First-principles data

Within HISS, Sn3Si2Ge (space group Cm) is found to have a V/N of 27.0 Å3/atom.
Within spline MEAM (force field), W is found to have a V/N of 16.2 Å3/atom. In experiments on it, the volume is 15.85 Å³/atom (diffraction).